- SmNiGa2 (space group Cmmm): DFT-r2SCAN permittivity at 633 nm (ε1) -3.5, permittivity at 633 nm (ε2) 13
- fluckite (CaMn(HAsO4)2·2H2O): DFT-HSE06 calculated least direct gap 4.15 eV
- PtS2Cl8 (space group P2_1/c, monoclinic): r2SCAN+rVV10 mean Bader charge (Pt) 0.88 e, mean Bader charge (S) 0.63 e, mean Bader charge (Cl) -0.27 e
- Mg2Cd4ZnS7 (space group R3m): DFT-PBEsol energy of formation -0.9 eV per atom
- Nb3W5 (space group Im-3m, cubic): DFT-r2SCAN electrons per atom (filled shells, Nb 4d) 4.3, band centre from the Fermi level (filled shells, Nb 4d) -2.30 eV, electrons per atom (filled shells, W 5d) 4.9, band centre from the Fermi level (filled shells, W 5d) -2.29 eV
- TiSnO4 (space group Cmm2, orthorhombic): an optimally tuned hybrid (PBE-based, with a spin-orbit correction) calculated excess of the least direct gap over the band gap, by the optimally tuned hybrid 0.00 eV
- RbFeHfS3 (space group P-1, triclinic): DFT-r2SCAN band centre from the valence band top (filled shells, S 3p) -3.95 eV
- MgSb2C2 (space group P-3m1, trigonal): revTPSS (remark: doubtful: the gap is so narrow that the bands may be crossed or inverted) calculated band gap 0.1 eV
- hexagonal MoTe2(0001) with an ilmenite-type CaSnO3(01-12) overlayer, lattice match 2: r2SCAN+rVV10 with HSE06 band edges valence offset (film less substrate) -2.06 eV, conduction offset (film less substrate) 1.54 eV
- LaMg2Ni3 (space group P6/mmm, hexagonal): DFT-r2SCAN energy of formation -0.2 eV per atom
- Co21Sn2B6 (space group Fm-3m, cubic), double counting: fixed, bands: pbesol, kelvin: 600: PBEsol+DMFT at 600 K with a fixed double counting magnetic ions' share of the states at the poorer edge of the gap by DMFT, taken as 0 if there is no gap or a wide band sets it 0.00 %, mean lasting moment of the Co atoms by DMFT 0.39 μB
- Au3Sb2, thin film exposing the (0001) face, approx. thickness 8 Å, Ni instead of the outermost Au: PBEsol+SOC density of states within about 0.2 eV of the Fermi level 0.713 states/eV per atom
- amorphous Hf52Si25Zr23 oxide: DFT-r2SCAN (remark: a learned potential made the glass) static dielectric constant 15.100
- NiPtGa (space group Pnma, orthorhombic): DFT-r2SCAN unscreened plasma energy of free electrons 4.04 eV, least unscreened plasma energy over polarisations 2.59 eV, lowest plasmon 14.74 eV, plasmonic quality −ε1/ε2 at 633 nm 0.21, sunlight absorbed by an opaque piece 40 %, daylight through a 10 nm film 26 %
- chalcopyrite AgGaS2, Ag interstitial, under the most favorable growth conditions for the defect: r2SCAN with HSE06 band edges formation energy with Fermi level in mid gap 1.32 eV
- Y10NiSb5 (space group Pmc21): r2SCAN+rVV10 mean Bader basin volume (Y) 19.5 Å³, mean Bader basin volume (Ni) 33.7 Å³, mean Bader basin volume (Sb) 41.5 Å³
- L12 Ni3Ge (space group Pm-3m): DFT (LDA) (remark: doubtful: the average over energy may be far from the value at the Fermi level itself, and can even change the other way) density of states within about 0.2 eV of the Fermi level 0.563 states/eV per atom
- PtSnO4 (space group I41md): DFT-r2SCAN distance to the next valence band 0.08 eV
- zinc-blende InP (space group F-43m, cubic), (110) biaxial strain, ε = -2%: DFT (LDA) (remark: without LO-TO splitting) top optical phonon 320 cm⁻¹ [observed: InP (F-43m): highest zone-centre phonon 304 cm⁻¹ (at room temperature, by Raman scattering, on a single crystal)]
- La5ScAs2S (space group Cm, monoclinic): AM05 (remark: doubtful: it includes the strain energy of another functional's geometry) energy of mixing from Sc6As2S and La6As2S in the C2/m structure 42.41 meV/atom
- Rb4Sn3Cl10 (space group I4/mmm): r2SCAN+rVV10 nearest neighbours (Sn–Cl) 2.70 Å, nearest neighbours (Rb–Cl) 3.19 Å
- Mn5PdPt4 (space group Pmmm, orthorhombic): DFT-r2SCAN plasma frequency 2.54 eV, rms Fermi velocity 6.51 ×10⁵ m/s, resistivity times mean free path 53.4 ×10⁻¹⁶ Ω m², lowest plasma frequency 2.28 eV, highest plasma frequency 2.67 eV, resistivity times mean free path along best axis 46.3 ×10⁻¹⁶ Ω m²
- GaTaO4 (space group Pnc2): r2SCAN shifted to the HSE06 gap refractive index at 589 nm (along a) 2.19, refractive index at 589 nm (along b) 2.18, refractive index at 589 nm (along c) 2.07
- LaZnSi2 (space group P2_1/m, monoclinic): SevenNet-0 (machine-learned potential) energy of formation -0.5 eV per atom